{"formula": "SrHg2Se2S", "sg": "Cmc21", "xc": "r2SCAN+rVV10", "density [g/cm³]": 7.10, "energy above competing phases [meV/atom]": 92, "cohesive energy [eV/atom]": 2.89}
{"formula": "alpha-Al2O3", "sg": "R-3c, no. 167", "case": "lanthanum-for-aluminum substitution paired with a zinc-for-aluminum substitution", "xc": "PBE0", "remark": "La_Al–Zn_Al(+3) may not be converged; the host may rearrange around La_Al–Zn_Al(+3)", "binding energy (positive if they attract) (La_Al(+2) + Zn_Al(+1) → La_Al–Zn_Al(+3)) [eV]": 0.22}
{"formula": "LaYAg", "sg": "Cmcm, no. 63", "xc": "r²SCAN", "resistivity times mean free path along worst axis [×10⁻¹⁶ Ω m²]": 29.9}
{"formula": "K4(H2P2O7)2·H2O", "sg": "C2/c, no. 15", "case": "hydrogen vacancy defect, 8f position, fractional coordinates 0.09, 0.3, 0.65, synthesis conditions most favouring the defect", "xc": "r2SCAN with HSE06 band edges", "remark": "further charges may be stable", "formation energy with Fermi level in mid gap [eV]": 0.05}
{"formula": "Ti2CoNi", "sg": "P4/mmm, no. 123", "xc": "r²SCAN", "interband ε2 (0.5 eV)": 89, "interband ε2 (0.75 eV)": 41, "interband ε2 (1 eV)": 20, "interband ε2 (1.25 eV)": 15, "interband ε2 (1.5 eV)": 14, "interband ε2 (2 eV)": 12}
{"formula": "ZrTaCu2Ge4", "sg": "P4mm", "xc": "r²SCAN", "electrons per atom (filled shells, Zr 4d)": 3.3, "band centre from the Fermi level (filled shells, Zr 4d) [eV]": -2.51, "electrons per atom (filled shells, Ta 5d)": 4.2, "band centre from the Fermi level (filled shells, Ta 5d) [eV]": -2.88, "electrons per atom (filled shells, Cu 3d)": 9.7, "band centre from the Fermi level (filled shells, Cu 3d) [eV]": -3.64}
{"formula": "ordered CdS0.2Se0.8", "sg": "Immm, no. 71", "case": "(100) facet, film 5.9 angstroms in thickness", "xc": "GGA-PBEsol", "work function [eV]": 4.99}
{"formula": "Y3CoSn3", "sg": "C2/m", "xc": "r²SCAN", "states at the Fermi level per eV per atom of its element (Y 4d)": 0.73, "states at the Fermi level per eV per atom of its element (Co 3d)": 0.69, "states at the Fermi level per eV per atom of its element (Sn 5s)": 0.016, "states at the Fermi level per eV per atom of its element (Sn 5p)": 0.26}
{"formula": "CuNi(SO4)2", "sg": "P21/c", "xc": "r2SCAN+U", "nearest neighbours (S–O) [Å]": 1.46, "nearest neighbours (Cu–O) [Å]": 1.91, "nearest neighbours (Ni–O) [Å]": 2.01}
{"formula": "PbCdOS", "sg": "P6_3mc, no. 186", "xc": "r²SCAN", "electron effective mass [m_e]": 0.41}
{"formula": "TbErCl6", "sg": "C2, no. 5", "xc": "r2SCAN+rVV10", "remark": "4f levels left out", "energy above hull [meV/atom]": 31, "density [g/cm³]": 3.78}
{"formula": "Ca4GeBr5", "sg": "C2/m, no. 12", "xc": "r2SCAN+rVV10", "nearest neighbours (Ca–Br) [Å]": 2.87, "nearest neighbours (Ca–Ge) [Å]": 2.93}
{"formula": "Cu2AuVSe4", "sg": "P3_1, no. 144", "case": "temperature: 600, bands: hse06, carriers: holes, doping: 19", "xc": "strained cells' levels (r2SCAN, without spin-orbit coupling)", "holes' deformation potential [eV]": 0.8}
{"formula": "K2CaMnCl6", "sg": "R-3, no. 148", "xc": "r2SCAN+U+rVV10", "energy above hull [meV/atom]": 23, "density [g/cm³]": 2.41}
{"formula": "film of HfSi on Si(111), with interfacial Bi", "xc": "r2SCAN with HSE06 band edges", "remark": "this method failed its lab check", "electron barrier [eV]": 0.04, "hole barrier [eV]": 1.08}
{"formula": "Ni6Ge2P", "sg": "P-62m", "xc": "r²SCAN", "colour CIELAB (L*)": 80, "colour CIELAB (a*)": 0.00, "colour CIELAB (b*)": 6, "colour CIELAB (C*)": 6}
{"formula": "ordered Mg0.5Zn0.5Sb2", "sg": "P4_1, no. 76", "case": "(104) facet", "xc": "r²SCAN", "remark": "may be polar", "surface energy [J/m2]": 0.45}
{"formula": "YAu4Al2", "sg": "Pnma, no. 62", "xc": "r²SCAN", "states at Fermi level with spin-orbit coupling [per eV per atom]": 0.39}
{"formula": "NaGaCl2F2", "sg": "Cmcm, no. 63", "xc": "r²SCAN", "energy above hull [meV/atom]": 41, "cohesive energy [eV/atom]": 3.65, "density [g/cm³]": 2.83}
{"formula": "Ga2AlP2As", "sg": "I-4m2, no. 119", "case": "ε_biax = -2.25% in the (001) plane", "xc": "r2SCAN-L", "energy relative to the unstrained cell [meV/atom]": 11.06, "mean in-plane stress, positive in tension [GPa]": -3.083}
{"formula": "β-Lu2Si2O7", "case": "temperature: 300", "xc": "HSE", "lattice thermal conductivity in its best direction at 300 K by the Boltzmann equation in HSE06 [W/(m K)]": 11.51, "mean lattice thermal conductivity with one isotope of each element at 300 K by the Boltzmann equation in HSE06 [W/(m K)]": 9.62, "share of the heat-carrying phonons' scattering that is by four-phonon collisions at 300 K by the Boltzmann equation in HSE06 [%]": 11.4, "free path beyond which half of the heat is carried at 300 K by the Boltzmann equation in HSE06 [nm]": 70.4, "lattice thermal conductivity along a at 300 K by the Boltzmann equation in HSE06 [W/(m K)]": 11.02, "lattice thermal conductivity along b at 300 K by the Boltzmann equation in HSE06 [W/(m K)]": 7.73, "observed": "thermal conductivity 4.4 W/(m K) (295 K)"}
{"formula": "PrVO3", "sg": "P2_1/c, no. 14", "xc": "r2SCAN+U", "energy above hull [meV/atom]": 0.0, "density [g/cm³]": 6.62, "net moment without 4f moments [μB per formula unit]": 0.00, "observed": "PrVO3 (perovskite, Pnma): density 6.759 g/cm³ (from unit-cell volume)"}
{"formula": "Rh4ZnAl5", "sg": "P4/mmm, no. 123", "xc": "r²SCAN", "unscreened plasma energy of free electrons [eV]": 4.37, "least unscreened plasma energy over polarisations [eV]": 4.31, "lowest plasmon [eV]": 19.41, "plasmonic quality −ε1/ε2 at 633 nm": 0.16, "sunlight absorbed by an opaque piece [%]": 41, "daylight through a 10 nm film [%]": 27}
{"formula": "WC-type MoN", "sg": "P-6m2", "xc": "SevenNet-l3i5 (machine-learned potential)", "shear modulus (Hill average) [GPa]": 105.5, "Young's modulus (Hill average) [GPa]": 288.0, "elastic constant C11 [GPa]": 481.2, "elastic constant C12 [GPa]": 274.1, "elastic constant C13 [GPa]": 258.8, "elastic constant C33 [GPa]": 674.4, "observed": "MoN (P63mc): shear modulus 190 GPa (ultrasonic sound velocities)"}
{"formula": "BaF3", "sg": "R-3m, no. 166", "xc": "r²SCAN", "shear modulus [GPa]": 28.2, "Young's modulus [GPa]": 74.5, "Poisson ratio": 0.32, "density [g/cm³]": 5.36, "hydrostatic bulk modulus [GPa]": 69.3, "universal anisotropy index": 3.4}
{"formula": "Ge(TeO3)2", "sg": "P-3, no. 147", "case": "carriers: electrons, per-atom: 0.05", "xc": "r²SCAN", "superconducting temperature with 0.05 electrons per atom in r2SCAN [K]": 12.9, "superconducting temperature by anisotropic theory with 0.05 electrons per atom in r2SCAN [K]": 13.4, "electron-phonon coupling λ with 0.05 electrons per atom in r2SCAN": 1.21, "logarithmic mean energy of the phonons that couple with 0.05 electrons per atom in r2SCAN [meV]": 12.1}
{"formula": "PtCuBe2", "sg": "P21", "xc": "r²SCAN", "magnetic moment [μB/atom]": 0.00}
{"formula": "FeCo2Ni", "sg": "I-4m2, no. 119", "case": "+1.6% biaxial strain in (001), no Poisson relaxation", "xc": "SevenNet-0 (machine-learned potential)", "energy relative to the unstrained cell [meV/atom]": 6.026, "mean in-plane stress, positive in tension [GPa]": 5.465}
{"formula": "ordered Mg0.2Zn0.8Ga", "sg": "C2/m, no. 12", "xc": "r²SCAN", "remark": "elastically unstable", "elastic constant (C44) [GPa]": 13.0, "elastic constant (C55) [GPa]": 31.6, "elastic constant (C66) [GPa]": 0.7, "elastic constant (C15) [GPa]": -2.9, "elastic constant (C25) [GPa]": -12.8, "elastic constant (C35) [GPa]": 12.7}
{"formula": "AlCr4S8", "sg": "F-43m, no. 216", "case": "at T = 600 K", "xc": "r²SCAN", "remark": "metallic, and in good metals electrons carry most of the heat; the lattice part leaves out scattering by electrons, so may be too high", "lattice thermal conductivity [W/(m K)]": 2.7, "isotopically pure lattice thermal conductivity [W/(m K)]": 2.7, "lattice thermal conductivity in 100 nm grains [W/(m K)]": 2.1, "lattice thermal diffusivity [mm²/s]": 1.3, "isochoric heat capacity [MJ/(m³ K)]": 2.16, "heat capacity weighted anharmonic linewidth percent of frequency": 2.2}
{"formula": "1T-CrSe2", "xc": "r²SCAN", "barrier to sliding [meV/Å²]": 4.00, "barrier to sliding, at the harder gap if there are two [meV/Å²]": 4.00}
{"formula": "SmRhIn2", "sg": "Cmcm, no. 63", "xc": "r²SCAN", "states at the Fermi level per eV per atom of its element (Sm 5d)": 0.73, "states at the Fermi level per eV per atom of its element (Rh 4d)": 0.37, "states at the Fermi level per eV per atom of its element (In 5s)": 0.052, "states at the Fermi level per eV per atom of its element (In 5p)": 0.38}